Simulation summary

Task: estimate the DFT (PBEsol) result for Sr substituting for La in LaAuSi (space group P-6m2) (1 in 8).
Answer: substitutional energy 0.66 eV

Q: What does DFT (r2SCAN) give for tetragonal Ca4AsPO (space group I4mm, tetragonal)?
A: The conduction-band effective mass is 0.33 m₀.

Task: estimate the r2SCAN+rVV10 result for PtGe2Te2Se2 (space group C2/m).
Answer: enthalpy of formation -0.29 eV/atom

Q: What does DFT (r2SCAN) give for cubic ZrNiPtAl (space group F-43m, cubic)?
A: The Im ε_inter at ħω = 0.5 eV is 55, the Im ε_inter at ħω = 0.75 eV is 49, the Im ε_inter at ħω = 1 eV is 23, the Im ε_inter at ħω = 1.25 eV is 12, the Im ε_inter at ħω = 1.5 eV is 8.1 and the Im ε_inter at ħω = 2 eV is 15.

Task: estimate the DFT (r2SCAN) result for monoclinic CuHgPuO5 (space group C2/c, monoclinic).
Answer: magnetisation μ_0M 0.097 T

Task: estimate the DFT (r2SCAN) result for Ba2ZnTcO6 (space group Fm-3m).
Answer: Im ε_inter at ħω = 3 eV 7.5 and Im ε_inter at ħω = 5 eV 0.86

Q: What does hybrid DFT (HSE06) give for a vacancy on the O sublattice (V_O) in monoclinic HfSnSi2O7 (space group C2, monoclinic) (site 4c at 0.14 0.19 0.26)?
A: The transition level ε(2+/0) measured from the VBM is 1.90 eV, the transition level ε(2+/0) measured down from the CBM is 2.27 eV, the transition level ε(0/-) measured from the VBM is 2.64 eV, the transition level ε(0/-) measured down from the CBM is 1.52 eV, the transition level ε(-/2-) measured from the VBM is 3.87 eV and the transition level ε(-/2-) measured down from the CBM is 0.30 eV.

Task: estimate the PET-MAD-S 1.6 (machine-learned potential) result for orthorhombic Cu6BiSbSe8 (space group Amm2, orthorhombic) (+3.6% biaxial strain in the (001) plane).
Answer: strain-induced change in total energy 7.531 meV atom⁻¹ and mean in-plane stress (negative in compression) 1.342 GPa

Task: estimate the r2SCAN+U shifted to the HSE06 gap result for triclinic LiCr2TiO6 (space group P1, triclinic).
Answer: calculated onset energy in excess of the band gap E_g 0.18 eV, direct-transition absorption onset at α = 10 × 10⁴ cm⁻¹ 2.11 eV and η_max of an ideal 0.5 μm thick solar cell (direct transitions only) 18.7 %

Task: estimate the DFT (r2SCAN) result for BaV6S8 (space group R-3).
Answer: enthalpy of formation -1.34 eV/atom

Task: estimate the r2SCAN+D3(BJ) result for Bi2Ge3O9 (space group P63/m) (-2.4% biaxial strain in the (11-20) plane).
Answer: c lattice constant 9.617 Å, mass density 6.496 g/cm3, average distance from each atom to its closest neighbor 1.792 Å, minimum first-shell distance around O 1.723 Å, distance from oxygen to the furthest atom in its first coordination sphere 1.790 Å and lattice strain perpendicular to the (11-20) planes 1.338 %
Experiment gives unstrained Bi2Ge3O9 (P63/m) a = 7.006, c = 9.786 Å (diffraction).

Q: What does DFT (r2SCAN) give for tetragonal Hf5Mn4Co (space group P4/mmm, tetragonal)?
A: The magnetisation μ_0M is 0.37 T and the Fermi-level spin polarization is -52 %.

Task: estimate the DFT (r2SCAN) result for orthorhombic CoRhAs (space group Pnma, orthorhombic).
Answer: net spin moment 0.28 μ_B/atom

Task: estimate the r2SCAN + spin-orbit coupling result for monoclinic NaSi2BO6 (space group C2/c, monoclinic).
Answer: band gap E_g including spin-orbit coupling (r2SCAN) 5.91 eV

Q: What does DFT (r2SCAN) give for tetragonal YFePdSi2 (space group I-4m2, tetragonal)?
A: The average spin moment m_s per Fe site including the moments it induces is 2.24 μ_B.

Task: estimate the DFT (r2SCAN) result for orthorhombic Ba4InSbO8 (space group Cmmm, orthorhombic) (at 600 K).
Answer: phonon frequency below which 50% of the heat is carried 52 cm^-1 and phonon frequency below which 90% of the heat is carried 247 cm^-1

Q: What does r2SCAN+rVV10 give for orthorhombic Rb2AgCdCl5 (space group Cmc21, orthorhombic)?
A: The E_above_hull is 25 meV atom⁻¹, the cohesive energy is 3.07 eV/atom and the mass density is 3.84 g/cm3.

Task: estimate the DFT (r2SCAN) result for NbRuP (space group Pnma).
Answer: bare conduction-electron plasma energy E_p 1.97 eV, unscreened plasma energy (minimum over polarisation directions) 1.56 eV, lowest plasmon energy ħω_pl 23.54 eV, absorptance averaged over the solar spectrum in the opaque limit 42 %, visible light transmission (VLT) through a 10 nm film 15 % and energy width ΔE of the hyperbolic window 0.00 eV

Q: What does DFT (r2SCAN) give for cubic YScZn2 (space group Fm-3m, cubic)?
A: The Im ε_inter at ħω = 0.5 eV is 10, the Im ε_inter at ħω = 0.75 eV is 4.4, the Im ε_inter at ħω = 1 eV is 11, the Im ε_inter at ħω = 1.25 eV is 18, the Im ε_inter at ħω = 1.5 eV is 19 and the Im ε_inter at ħω = 2 eV is 16.

Q: What does DFT (r2SCAN) give for orthorhombic ScPd3Au2 (space group Cmmm, orthorhombic)?
A: The ρ × λ (worst axis) is 25.3 ×10⁻¹⁶ Ω m².

Task: estimate the hybrid DFT (HSE06) result for Li2InScSSe3 (space group P1).
Answer: calculated E_g (direct) 3.536 eV and hole effective mass m_h* harmonically averaged over directions 1.067 m₀

Task: estimate the r2SCAN+rVV10 result for orthorhombic VPS3 (vanadium phosphorus trisulfide) (space group Pnnm, orthorhombic).
Answer: net spin moment 0.00 μ_B/atom

Task: estimate the r2SCAN+rVV10 result for monoclinic Sr(H2PO2)2 (strontium hypophosphite) (space group C2/c, monoclinic).
Answer: averaged Sr self-IFC 118 N/m, averaged H self-IFC 150 N/m, averaged P self-IFC 907 N/m and averaged O self-IFC 333 N/m

Q: What does r2SCAN+rVV10 give for trigonal CsTlMgBr6 (space group P312, trigonal)?
A: The density of states effective mass for electrons is 0.97 m₀, the 300 K effective density of conduction-band states N_C is 2.4e+19 cm^-3, the CB1–CB2 separation is 3.35 eV, the hole effective mass is 3.3 m₀, the valence-band density-of-states effective mass is 14 m₀ and the effective density of states for holes at T = 300 K is 1.3e+21 cm^-3.